Computed values

According to r2SCAN+rVV10 with HSE06 band edges, a PaN (111) contact to SiC2N4 (111) (remark: this method failed a lab check: a barrier's change between two metals on one substrate) has a Schottky barrier Φn of 1.94 eV and a Schottky barrier Φp of 3.62 eV. According to SG4, ordered Cs0.5Rb0.5LiTe in P4mm, No. 99 (on the lattice of CsRbLi2Se2) has a static dielectric constant of 7.4. At the DFT-r2SCAN level, Y4PtSe3 in Cmmm shows a PDOS(EF) of yttrium 4d orbitals per eV per atom of Y of 0.77, a PDOS(EF) of platinum 5d orbitals per eV per atom of Pt of 0.11 and a PDOS(EF) of selenium 4p orbitals per eV per atom of Se of 0.081. At the DFT-r2SCAN level, a triclinic samarium borate(010) slab (terminated by O over O and Sm) shows a surface energy per unit area of 0.89 J m⁻². According to r2SCAN+rVV10, C7H7MnN7O in Cc has an elastic stiffness constant C46 of -1.6 GPa. At the DFT-r2SCAN level, CaCu2O2 in I41/amd, No. 141 shows a calculated minimum direct energy gap of 1.724 eV. At the DFT-r2SCAN level, Sc4ZrN4 in I4/m, No. 87 shows a vibrational free energy at 50 K of 65 meV atom⁻¹, a vibrational free energy at 100 K of 64 meV atom⁻¹, a vibrational free energy at 200 K of 58 meV atom⁻¹, a vibrational free energy at 298 K of 44 meV atom⁻¹, a vibrational free energy at 600 K of -36 meV atom⁻¹ and a vibrational free energy at 1000 K of -197 meV atom⁻¹. At the DFT-r2SCAN level, ditantalum silicide in I4/mcm, No. 140 shows a magnetic moment of 0.00 μB per atom. According to r2SCAN+U shifted to the HSE06 gap, KCeCoF6 in P-31c, No. 163 has an optical absorption edge at 1 μm⁻¹ (direct transitions only) of 5.95 eV, a calculated energy difference ΔE (absorption onset minus band gap) of 1.81 eV, an optical absorption edge at 10 μm⁻¹ (direct transitions only) of 6.62 eV, a direct optical absorption coefficient α at λ = 589 nm of 0.00 per μm and an ideal PCE at 0.5 μm absorber thickness (direct transitions only) of 0.0 %. At the DFT-r2SCAN level, FeCo2InC in P4/mmm shows a mean Bader effective charge QB of Fe of 0.50 e, a mean Bader effective charge QB of Co of 0.20 e, a mean Bader effective charge QB of In of 0.40 e and a mean Bader effective charge QB of C of -1.29 e. According to WC, BaAg3Ge in I4mm, No. 107 has a ΔHf of -0.27 eV per atom. According to DFT-r2SCAN, Y6Zn23P in Fm-3m has an electron occupation of the 4d subshell per yttrium atom of 2.9, an occupied Y 4d band center relative to the Fermi level of -2.24 eV, an electron occupation of the 3d subshell per zinc atom of 10, an occupied Zn 3d band center relative to the Fermi level of -7.61 eV, an electron occupation of the 3p subshell per phosphorus atom of 3.9 and an occupied P 3p band center relative to the Fermi level of -3.06 eV. At the DFT-r2SCAN level, Sr2MgAl2 in Immm, No. 71 shows an avg. Bader vol. (Sr) of 23.3 Å3, an avg. Bader vol. (Mg) of 15.1 Å3 and an avg. Bader vol. (Al) of 44.9 Å3. According to optB88-vdW, an As atom occupying a Ge lattice site (As(Ge)) (6-fold site) in Ni3Ge2 in P2/c, No. 13 (1 in 12) (remark: doubtful: it includes the strain energy of another functional's geometry) has a substitution energy of 0.30 eV. At the DFT-r2SCAN level, tetragonal pentatantalum trisilicide shows a mean atomic volume of 15.8 Å3/atom. As measured, it has a volume of 15.76 Å³/atom (diffraction). At the DFT-HSE06 level, the CuInTe2 (110)/CuGaTe2 (110) heterojunction shows a valence band discontinuity ΔEv (positive if higher in CuInTe2) of -0.02 eV. According to DFT-r2SCAN, Sc4AuGaO in Cmcm, No. 63 has a wavelength of the dip in reflectivity of 440 nm and a dip reflectance of 45 %. According to DFT-HSE06, CaCrZr2N4 in Cmcm, No. 63 has a calculated energy band gap of 0.00 eV. At the DFT-r2SCAN level, Fe2TiSb in Fm-3m, No. 225 shows a ΔHf of -0.15 eV per atom. At the r2SCAN+rVV10 level, La8As3TeSe4 in R-3m, No. 166 shows a mean Bader effective charge QB of La of 1.59 e, a mean Bader effective charge QB of As of -1.81 e, a mean Bader effective charge QB of Te of -1.39 e and a mean Bader effective charge QB of Se of -1.47 e. According to r2SCAN+rVV10, Pt5Se4 (001) on top of Ag3Sn (100) has an ideal work of separation of 1.31 J m⁻², a shortest interfacial contact distance of 2.65 Å and a Φ(Pt5Se4) − Φ(Ag3Sn) of 0.848 eV. According to optB88-vdW, Cs2ZnCl3F2 in Amm2, No. 38 (remark: doubtful: the cell and its end members may not have kept one structure) has a mixing energy relative to Cs2ZnF5 and Cs2ZnCl5 in the P4/mmm structure of -17.50 meV atom⁻¹. According to MACE-MPA-0 (machine-learned potential), CdBe3S3Se in Pmm2, No. 25 has a mean atomic volume of 17.8 Å3/atom. At the r2SCAN with spin–orbit coupling level, negative charge carriers (e⁻) in magnesium hexafluorotitanate in R-3, No. 148 (remark: The electrons are so heavy that they may hop rather than move in bands, which the calculation assumes) shows a Seebeck coefficient at 600 K and a carrier concentration of 1e+18 cm⁻³ of -930 μV/K, a Seebeck coefficient at 600 K and a carrier concentration of 1e+19 cm⁻³ of -731 μV/K, a Seebeck coefficient at 600 K and a carrier concentration of 1e+20 cm⁻³ of -533 μV/K and a Seebeck coefficient at 600 K and a carrier concentration of 1e+21 cm⁻³ of -333 μV/K. At the r2SCAN+rVV10 level, Cu3Al (100) on top of SrCaSi (100) (remark: this method failed a lab check: work of separation) shows an ideal work of separation of 1.28 J m⁻². At the r2SCAN+rVV10 level, Ba2RhBiN in P4/mmm shows a calculated energy band gap of 0.00 eV. At the DFT-HSE06 level, a Sc2V4O9(010) slab in P2/c, No. 13 (terminated by 3 O over 4 O, from the bulk band edges) shows a surface ionization potential (IP) of 6.14 eV. According to r2SCAN+rVV10 shifted to the HSE06 gap, Na2CdTe2 in Ibam has a refractive index along the a axis at 589 nm of 2.68, a real part of the refractive index for E ∥ b at 589 nm of 2.68 and a refractive index for 589 nm light polarised parallel to the c-axis of 2.79. According to DFT-HSE06, RbMgScO3 in Cmcm, No. 63 has a calculated minimum vertical gap between the valence and conduction bands of 5.79 eV and a calculated Eg^SOC of 5.76 eV. At the r2SCAN+rVV10 shifted to the HSE06 gap level, Na2AgPaBr8 in P2/m, No. 10 shows a static refractive index n(0) of 1.91, an electronic dielectric constant of 3.66, a refractive index at 589 nm of 2.04, a long-wavelength birefringence of 0.101, an optical birefringence at 589 nm of 0.232 and an optical absorption edge at 1 μm⁻¹ (direct transitions only) of 2.31 eV. At the DFT-r2SCAN level, P2Te3O11 in P21/c, No. 14 shows an n-type DOS effective mass of 3.7 mₑ, an effective DOS Nc (T = 300 K) of 1.8e+20 cm⁻³, an energy separation to the next conduction band of 0.00 eV, an effective mass of holes of 7.3 mₑ, a density of states effective mass of holes of 8.6 mₑ and an effective density of states in the valence band at 300 K of 6.3e+20 cm⁻³. According to r2SCAN+rVV10, LaRh2 (110) on top of CuAlSe2 (110) (remark: this method failed a lab check: work of separation) has an ideal work of separation of 1.87 J m⁻².